First-principles data

DFT (r2SCAN) gives InSbSe (space group Pm) a NLO coefficient d_powder of 18.3 pm/V, a largest nonlinear optical coefficient d with fundamental and second harmonic polarised in the same direction of 27.0 pm/V and a Miller coefficient of 0.058 pm/V.
In the lab, Mn1 Sn2 (I4/mcm) shows a volume of 20.13 Å³/atom (diffraction). DFT (r2SCAN) predicts that Mn1 Sn2 (space group I4/mcm, No. 140) has a cell volume per atom of 21 Å3/atom.
r2SCAN+U shifted to the HSE06 gap predicts that Cr1 La1 O4 Sr1 (space group I4mm, No. 107) has a refractive index perpendicular to the c axis at 589 nm of 2.11 and a RI at 589 nm (along c) of 2.15.
r2SCAN+rVV10 predicts that Bi2 La6 Sb1 Te3 (space group C2/m, No. 12) has a worst-axis ρ_0λ of 27.0 ×10⁻¹⁶ Ω m².
r2SCAN+rVV10 gives C₁₆H₁₂N₂S₄ (space group P-1, No. 2) an avg. Bader vol. (C) of 9.9 Å^3, an avg. Bader vol. (H) of 6.5 Å^3, an avg. Bader vol. (N) of 13.0 Å^3 and an avg. Bader vol. (S) of 27.8 Å^3.
DFT (r2SCAN) gives Sn1 Ti1 Zn1 (space group Amm2, No. 38) an optical reflectivity R at 450 nm of 48 %, an optical reflectivity R at 550 nm of 52 %, an optical reflectivity R at 633 nm of 50 % and an optical reflectivity R at 650 nm of 51 %.
r2SCAN+rVV10 gives Cd2 Hg2 Se5 Zn1 (space group C2, No. 5) a cell volume per atom of 27 Å3/atom.
r2SCAN+rVV10 gives amorphous Si₀.₆Mg₀.₄O₀.₇₀₂N₀.₅₉₈ (remark: a learned potential made the glass) a c_v (harmonic, 500 K) of 1.01 J g⁻¹ K⁻¹ and a c_v (harmonic, 600 K) of 1.07 J g⁻¹ K⁻¹.
DFT (r2SCAN) gives LiTlS (space group P4/nmm) a D_calc of 6.07 g cm⁻³, a formation energy ΔE_cp relative to the most competing phases of 37 meV/atom and an energy of cohesion of 3.14 eV atom⁻¹.
DFT (r2SCAN) gives Al1 B2 Ir5 La2 (space group P4/mbm, No. 127) a CIELAB lightness L* of 74, a CIELAB a* of -1, a color parameter b* of 3 and a chroma in the CIE L*a*b* colour space of 3.
DFT (r2SCAN) gives La3 Mg2 Sn4 (space group C2/m, No. 12) (remark: metallic, and in good metals electrons carry most of the heat) a Pugh's ratio B/G of 1.75, a longitudinal speed of sound of 4.01 km/s, a transverse elastic wave velocity v_t of 2.28 km/s, an average speed of sound of 2.54 km/s, a Debye temperature of 246 K and a minimal lattice thermal conductivity (k_min) of 0.51 W m-1 K-1.
As measured, unstrained CdSe (P63mc) has a volume of 28.05 Å³/atom (diffraction). WC predicts that zinc-blende CdSe (space group F-43m) (+2% uniaxial strain along [110]) has a cell volume per atom of 28 Å3/atom.
rVV10 predicts that beta-InSe (space group P63/mmc) has a lowest Γ-point phonon frequency excluding acoustic modes (imaginary reported as negative) of 16.53 1/cm.
DFT (r2SCAN) predicts that F6 Pd1 Rb1 Sr1 (space group Imma, No. 74) has a DOS effective mass m_d* of the conduction band of 5.2 mₑ, an effective DOS N_c (T = 300 K) of 2.9e+20 cm⁻³, a separation between the lowest conduction band and the next one of the same spin of 0.00 eV, a hole mass of 4.6 mₑ, a m_h* (DOS) of 12 mₑ and a VB effective density of states at 300 K of 1e+21 cm⁻³.
r2SCAN+rVV10 predicts that R-3m KPrTe₂(0001) with an I4/mmm In(110) overlayer, fit 3 (remark: this method failed a lab check: work of separation) has a work of separation of 0.437 J m-2.
rMS-RPBEl predicts that Ba2Nb5O9 (space group P4/mmm) (+1% biaxial strain in the (001) plane) has a computed band gap of 0.0 eV.
hybrid DFT (HSE06) gives C38-type MnAlGe (at 15 GPa) (remark: doubtful) a lowest Γ-point phonon frequency excluding acoustic modes (imaginary reported as negative) of 125.1 1/cm.
optB88-vdW gives Be2 Ge2 P3 Sb1 (space group C2, No. 5) an electron effective mass m* of 0.34 mₑ.
As measured, Cu1 In1 Te2 (I-42d) has a band gap of 1.06 eV. hybrid DFT (HSE06) predicts that Cu1 In1 Te2 (space group I-42d, No. 122) has a computed band gap of 1.0 eV.
DFT (r2SCAN) gives Au4 Cu4 Pt1 (space group I4/mmm, No. 139) an interband contribution to ε_2 at 3 eV of 8.4 and an interband contribution to ε_2 at 5 eV of 5.0.
DFT (r2SCAN) gives Bi1 Eu1 O9 W2 (space group Pnma, No. 62) a DOS effective mass m_d* of the conduction band of 15 mₑ, an effective DOS N_c (T = 300 K) of 1.5e+21 cm⁻³, a separation between the lowest conduction band and the next one of the same spin of 0.00 eV, a ΔE from CBM to opposite-spin CBM of 3.02 eV, a hole mass of 4.7 mₑ and a m_h* (DOS) of 6.7 mₑ.
PET-OMAD-S (machine-learned potential) gives N2 O1 Ti2 (space group Cmc2₁, No. 36) (remark: without LO-TO splitting) a highest optical phonon frequency at Γ of 854 1/cm.
DFT (r2SCAN) predicts that Ca1 O3 Se1 (space group P2₁/c, No. 14) has a pressure coefficient of the highest-frequency mode of 4.7 cm-1/GPa, a mode Grüneisen parameter of the highest-frequency phonon of 0.33, a minimum mode Grüneisen parameter γ_min (ω ≥ 50 cm-1) of 0.2 and a B_0 of 59 GPa.
r2SCAN+rVV10 predicts that As1 In3 Se2 Te1 (space group Cm, No. 8) has a zz component of the As electric-field-gradient tensor in its principal axis system of 2.50 ×10²¹ V/m², an EFG asymmetry parameter η at the As site of 0.58, an As quadrupolar coupling magnitude of 18.8 MHz, a highest As NQR frequency of 9.91 MHz, a zz component of the Te electric-field-gradient tensor in its principal axis system of -16.3 ×10²¹ V/m² and an EFG asymmetry parameter η at the Te site of 0.11.
DFT (r2SCAN) gives Al3 Pd2 Sr4 (space group C2/m, No. 12) a CIELAB lightness L* of 80, a CIELAB a* of 1, a color parameter b* of 11 and a chroma in the CIE L*a*b* colour space of 11.
DFT (r2SCAN) predicts that Mg1 Sn2 Sr1 Zn1 (space group P4/nmm, No. 129) has a real part of the relative permittivity at 633 nm of 12 and an imaginary relative permittivity (2nk) at 633 nm of 19.
hybrid DFT (HSE06) predicts that InAl2P2As (space group P3m1) has a D_calc of 3.697 g cm⁻³, a mean NN distance of 2.433 Å, a lattice parameter a of 3.998 Å, a cell length c of 19.83 Å and a mean In-site bond distance (CN = 4) of 2.549 Å.
Eliashberg theory (on r2SCAN's linear response, with PBEsol's spin-orbit correction) gives Na3 Tl1 (space group I4/mmm, No. 139) a Sommerfeld coefficient γ (r2SCAN, SOC-corrected where applicable) of 7.45 mJ/(mol K²), a T_c (anisotropic Eliashberg, r2SCAN, any SOC correction included) of 0.5 K, an electron-phonon mass enhancement parameter λ at the r2SCAN level, after any spin-orbit coupling correction of 0.51, a T_c from the isotropic Eliashberg equations using r2SCAN with any SOC correction applied of 0.4 K, a London magnetic penetration depth of the defect-free crystal (r2SCAN plus any SOC correction) of 64 nm and a ξ_clean (r²SCAN, incl. spin-orbit coupling correction, if any) of 1338 nm.
DFT (r2SCAN) predicts that B2 Nb2 Ru5 Zr1 (space group Cmmm, No. 65) has an interband contribution to ε_2 at 3 eV of 32 and an interband contribution to ε_2 at 5 eV of 16.
DFT (r2SCAN) gives La2Mg15In2 (space group R-3m) an interstitial electron count per f.u. of 12.55.
DFT (r2SCAN) gives B4 Fe1 W3 (space group Pmm2, No. 25) a logarithmic volume derivative of the magnetic moment of 1.48 and a bulk modulus B of 321 GPa.
DFT (r2SCAN) gives Cd5 S4 Se1 (space group Cmc2₁, No. 36) a net spin moment of 0.0 μB/atom.